First-principles data

Experiment gives NiSe (P63/mmc) a volume of 15.51 Å³/atom (diffraction). hexagonal nickel monoselenide was studied in RPBE, where its volume equals 15.9 Å³ per atom.
CaPt2CdH (P4/mmm) was studied in PBE, where its formation energy equals -0.59 eV per atom.
Within HSE06, hexagonal-diamond germanium is found to have a calculated smallest direct gap of 0.293 eV.
tetragonal BaNi2As2 was studied in PBE, where its magnetic moment equals 0.00 μB per atom.
orthorhombic ScMoN3 (Pnma) was studied in r2SCAN, where its density equals 5.62 g/cm³, its cohesive energy equals 5.72 eV/atom and its states at Fermi level equals 0.03 per eV per atom.
tetragonal SrLa2Cu2O6 (I4/mmm) was studied in r2SCAN, where its density equals 6.66 g/cm³, its energy above competing phases equals 8 meV/atom and its cohesive energy equals 5.66 eV/atom.
Within PBEsol+DMFT at 600 K, paramagnetic, CsFe2Zn2As3 (P4mm) (double counting: following, kelvin: 600) is found to have a paramagnet's gap by DMFT of 0.0 eV, a paramagnet's largest lasting local moment along one axis by DMFT of 3.2 μB and a largest instantaneous local moment along one axis by DMFT of 3.33 μB.
Within the study of a defect (r2SCAN+rVV10, against HSE06's band edges), the point defect Se_Br in monoclinic KPtBr3 (P21/c) is found to have a defect's formation energy in mid-gap, under the growth that favours it of 0.37 eV and a defect's classical barrier to capture of 1.46 eV.
Within r2SCAN, LaBiFe2O6 (Cm) is found to have a density of 7.46 g/cm³, an energy above competing phases of 22 meV/atom and a cohesive energy of 5.37 eV/atom.
Within PET-OMAD-S+D3(BJ) (machine-learned potential), hexagonal GaBNAs (P-6m2) (-0.5% equibiaxial strain in (0001)) is found to have a volume of 15.0 Å³ per atom.
TiTaC (R3m) was studied in r2SCAN, where its lattice constant a equals 3.101 Å, its lattice constant c equals 14.61 Å, its density equals 9.861 g/cm³ and its mean distance to the nearest neighbour equals 2.128 Å.
Within r2SCAN, tetragonal LiCaBi (P4/nmm) is found to have a density of 5.36 g/cm³, an energy above competing phases of 21 meV/atom and a cohesive energy of 2.93 eV/atom.